Calculated properties

monoclinic KNa₅O₃ [P2₁/m, No. 11]
functional: DFT-PBE
calculated direct band gap: 1.55 eV

YSbI6 [R3], sheet, 2 layers
functional: PBE+D3(BJ)
energy of cleavage: 0.21 J m⁻²

trigonal CdHgZnSe₃ [P3m1, No. 156]
functional: SCAN
hole eff. mass (directional harmonic avg.): 0.110 mₑ

tetragonal Li₂NiSn₂ [I4/mmm, No. 139]
functional: DFT-r2SCAN
net magnetization: 0.00 Bohr magnetons per atom

hexagonal vanadium monoselenide [P6₃/mmc, No. 194]
functional: DFT-HSE06
remark: not the ground state
calculated electronic band gap: 0.00 eV

ferroelectric LiTaO3 [R3c]
functional: PET-OMat-S (machine-learned potential)
atomic volume: 10.8 Å^3/atom
observed: volume = 10.57 Å³/atom (293 K, diffraction)

rhombohedral AlBNAs [R3m, No. 160], (101̄0) plane strained biaxially by +1.6%
functional: DFT-r2SCAN
strain along the (101̄0) plane normal: -0.549 %

CrB-type nickel monoboride, -2.4% biaxial (100) strain at constant perpendicular cell length
functional: PET-OMAD-S (machine-learned potential)
E_strain: 19.06 meV per atom
average of the two in-plane principal stresses (tension taken as positive): -16.99 GPa

CoF3 [I41/a]
functional: r2SCAN+U
net magnetization: 0.00 Bohr magnetons per atom

NaGeTaO5 [C2/c]
functional: DFT-r2SCAN
density: 5.77 g/cm^3
ΔE vs. competing phases: -10 meV per atom
cohesive energy per atom: 5.89 eV per atom

rock salt sodium fluoride [Fm3̄m, No. 225], uniaxial [111] strain of +2%
functional: DFT-PBEsol
calculated minimum direct energy gap: 6.043 eV
observed: unstrained NaF (NaCl structure, Fm-3m): band gap = 11.6 eV

AuGa2 [Fm-3m], at 5 GPa
functional: WC
lowest Γ-point phonon frequency excluding acoustic modes (imaginary reported as negative): 162.1 cm⁻¹

K2MnS2 [Ibam]
functional: DFT-r2SCAN
net magnetization: 0.00 Bohr magnetons per atom

2H graphite (carbon), isolated sheet, 1L
functional: rev-vdW-DF2
energy of cleavage: 0.36 J m⁻²

BaSnV2O8 [C2/m]
functional: DFT-HSE06
calculated electronic band gap: 4.84 eV

Be2BrF3 [C2]
functional: DFT-r2SCAN
density: 2.67 g/cm^3
cohesive energy per atom: 4.82 eV per atom

cubic sodium hexafluoroantimonate [Fm3̄m, No. 225], uniaxial [111] strain of +3%
functional: DFT-r2SCAN
remark: doubtful
shortest Na nearest-neighbour distance: 2.252 Å
distance from sodium to the furthest atom in its first coordination sphere: 2.252 Å
average strain perpendicular to the loading direction: -1.288 %

ThSe2 [P4/n]
functional: DFT-r2SCAN
ion-clamped dielectric constant: 8.99
lowest optical phonon frequency: 48 cm⁻¹
highest zone-centre vibrational frequency including the LO shift: 220 cm⁻¹
total hyperbolic bandwidth: 56 cm⁻¹
frequency of the softest polar mode: 50 cm⁻¹

orthorhombic CsSbO₂ [Pma2, No. 28]
functional: DD-r2SCANH with spin-orbit coupling
DD-r2SCANH minimum direct gap minus fundamental gap: 0.06 eV

orthorhombic LiCa₂YO₄ [Fmm2, No. 42]
functional: DFT-r2SCAN
density: 3.78 g/cm^3
cohesive energy per atom: 5.81 eV per atom

monoclinic MgSnI₄ [P2/c, No. 13]
functional: r2SCAN+rVV10
density: 4.76 g/cm^3
ΔE vs. competing phases: 11 meV per atom
cohesive energy per atom: 2.71 eV per atom

chalcopyrite CuGaS2 [I-42d]
functional: DFT-r2SCAN
density: 4.41 g/cm^3
ΔE vs. competing phases: -79 meV per atom
cohesive energy per atom: 3.87 eV per atom
observed: density = 4.35 g/cm³ (gallite, calculated from X-ray cell)

trigonal Si₃B₂N₆ [P31m, No. 157]
functional: DFT-PBE
heat of formation: -0.84 eV per atom

rhombohedral tricalcium tungstate [R3̄, No. 148]
functional: DFT-r2SCAN
atomic volume: 13.9 Å^3/atom
observed: Ca3WO6 (P21/c): volume = 12.91 Å³/atom (diffraction)